{"formula": "monoclinic Ce3Sb2N2", "sg": "C2/m", "xc": "DFT-r2SCAN", "ΔE_f [eV per atom]": -1.44}
{"formula": "RbInI4O12", "sg": "C2", "xc": "M06-HF", "theoretical energy band gap [eV]": 11.11}
{"formula": "alpha-SrSiO3", "xc": "DFT-HSE06", "theoretical energy band gap [eV]": 6.40}
{"formula": "hexagonal YScB4", "sg": "P6/mmm", "xc": "Meep, on r2SCAN", "ER of the wire-grid polarizer (WGP) at 365 nm [dB]": 22.6, "wire-grid transmission for the passed polarisation at 365 nm [%]": 66}
{"formula": "CaAgP", "sg": "P-62m", "case": "Ca vacancy, in the growth that favours it most", "xc": "r2SCAN with HSE06 band edges", "defect formation energy at mid-gap [eV]": 1.06}
{"formula": "Fm-3m RbF(100) on I-42m Cu2CdSnS4(001)", "xc": "r2SCAN+rVV10", "ideal work of separation (W_sep) [J m-2]": 0.395, "shortest distance across the interface [angstrom]": 2.17, "interface dipole barrier [eV]": -1.50}
{"formula": "cubic Mg6GeO8", "sg": "Fm-3m", "case": "aluminum replacing germanium", "xc": "r2SCAN with HSE06 band edges", "remark": "further charges may be stable", "ZPL position for electron capture by a center of charge 0 [eV]": 4.34, "lattice relaxation energy for electron capture by the 0 charge state [eV]": 1.52, "mean phonon energy ħω for electron capture at q = 0 [meV]": 63, "lower limit on the Huang–Rhys factor for electron capture by a center of charge 0": 23.9, "classical barrier height E_b for radiationless electron capture at defect charge 0 [eV]": 1.32, "PL peak position for radiative electron capture by the 0 charge state [eV]": 2.83}
{"formula": "tetragonal EuTiO3", "sg": "I4/mcm", "xc": "DFT-r2SCAN", "logarithmic derivative of the magnetic moment with respect to volume": 0.03, "B [GPa]": 192, "lab value": "bulk modulus = 190.3 GPa (powder, 295 K, synchrotron diffraction in a diamond anvil cell)"}
{"formula": "Ge", "case": "B migration by the interstitial mechanism, diamond-cubic, charge +1", "xc": "DFT-HSE06", "three-dimensional diffusion barrier [eV]": 0.52}
{"formula": "Co3Te8", "sg": "R-3", "xc": "DFT-r2SCAN", "minimum Co–Te interatomic distance [angstrom]": 2.59}
{"formula": "triclinic MgSc2MoO6", "sg": "P1", "xc": "r2SCAN+U and HSE06", "peak electromechanical coupling k² of the shear thickness mode [%]": 1.1, "largest effective transverse piezoelectric coefficient of a clamped film [C/m²]": 0.48, "max. energy harvesting FoM [GPa]": 1.8}
{"formula": "tetragonal Sc2RuZn", "sg": "P4/mmm", "xc": "DFT-r2SCAN", "CIELAB lightness L*": 75, "CIE a*": -2, "b*": 6, "CIE 1976 a,b chroma": 7}
{"formula": "cubic SrLaAu2", "sg": "Fm-3m", "xc": "DFT-r2SCAN", "density of states at the Fermi level [per eV per atom]": 0.77}
{"formula": "orthorhombic La2Rh4IrB4", "sg": "Fmmm", "xc": "DFT-r2SCAN", "abs. cross section per particle volume (small sphere in water, 400–700 nm) [μm²/μm³]": 14, "abs. cross section per particle volume (small sphere in water, 700–1350 nm) [μm²/μm³]": 4.2}
{"formula": "(0001)-oriented hexagonal Zr2NiAs2 surface", "sg": "P63/mmc", "case": "terminated by half a plane of Zr over As and, on the other side, terminated by half a plane of Zr over NiAs", "xc": "DFT-r2SCAN", "γ_avg [J m-2]": 2.03, "average tensile surface stress (τ_11 + τ_22)/2 [N/m]": -1.8}
{"formula": "trigonal BaMgCu2P2", "sg": "P-3m1", "case": "(11-20)-plane biaxial strain: -0.5%", "xc": "DFT-PBEsol", "theoretical energy band gap [eV]": 0.00}